Computed values

Compound  Symmetry  Functional  Remark  Formation energy [eV/atom]  observed
LiYbGa  P-6m2  MACE-MPA-0 (machine-learned potential)  -  -0.3  -
Tm2ZrS5  No. 62  r2SCAN+rVV10  -  -2.2  -
B11 TiAg  P4/nmm  r2SCAN  -  -0.1  formation enthalpy -0.01658 eV/atom (powder, direct synthesis calorimetry)
Sc8C4S2TeSe  Imm2  PBEsol  -  -1.2  -
Ge4TeSe3  No. 31  r2SCAN+rVV10  -  -0.1  -
Al4N2PAs  No. 25  PET-MAD-S 1.6 (machine-learned potential)  -  -0.8  -
Rb3Bi3Te2SSe3  Cm  PET-OMat-S (machine-learned potential)  -  -0.7  -
RbKNaSb  No. 186  LDA  -  -0.5  -
Sr2Mo2O5  No. 55  r2SCAN  -  -2.3  -
La5Pd2Ge2  No. 64  r2SCAN  -  -0.8  -
CdI2-type hafnium ditelluride  -  AM05  -  -0.8  -
Ti2Ta4W  P-1  r2SCAN  -  0.0  -
K2TiBr4I2  No. 12  PBEsol  -  -1.5  -
TlLa2InO6  No. 14  r2SCAN  -  -2.5  -
Ni3Pd6Sb  No. 129  r2SCAN  -  -0.1  -
LiAgHgSiSe3Te  No. 1  r2SCAN+SOC  -  -0.5  -
LaSc2Au4Zn  R-3m  r2SCAN  -  -0.7  -
CuW2O6  No. 51  r2SCAN  -  -2.0  -
Y3Ru2Tl  No. 123  r2SCAN  -  -0.4  -
C26H28Cl2CuN4Se4  No. 2  r2SCAN+rVV10  -  0.0  -
Pb2TiO4  No. 62  r2SCAN  -  -2.1  -
Ca2In4Sn3  No. 12  r2SCAN  -  -0.3  -
BeAlSiO4(OH)  P21/c  HSE06  -  -2.7  formation enthalpy -2.9169 eV/atom (euclase, 298 K)
Pt2TlBi  No. 187  rev-vdW-DF2  -  -0.2  -
Ni2PdSe6  No. 12  r2SCAN+rVV10  -  -0.3  -
Sc2BiO2  No. 139  TM  -  -2.6  -
MgZrN2  No. 166  r2SCAN  -  -1.6  -
MgCdSeS  No. 109  r2SCAN  -  -1.1  -
LaPtP  No. 109  optB88-vdW  -  -1.4  -
Tl2Ge2O5  No. 5  HSEsol  -  -1.4  -
HfRhCuSi2  No. 119  PBEsol  -  -0.7  -
SrSn2S3  P-3m1  HSE06  doubtful: it includes the strain energy of another functional's geometry  -1.0  -